Laboratory data

compound, source, conventional cell volume
"YbO (rock salt, Fm-3m, Z = 4, phase prepared at high pressure)", experimental, "116 Å³, or 14.50 Å³ per atom"
"C3H8ON10 (P-1, 44 atoms per cell, 298 K, diffraction)", experimental, "407.3 Å³, or 9.26 Å³ per atom"